First-principles data

ZnGa$_{2}$Se$_{4}$ (zinc gallium selenide) (Fd$\bar{3}$m, #227), -3% [110] uniaxial strain by r2SCAN0 → theoretical minimum direct band gap 2.303 eV [experiment: unstrained ZnGa2Se4 (defective stannite, I-42m): band gap 2.44 eV (single crystal, 0 K, temperature-dependent optical absorption)]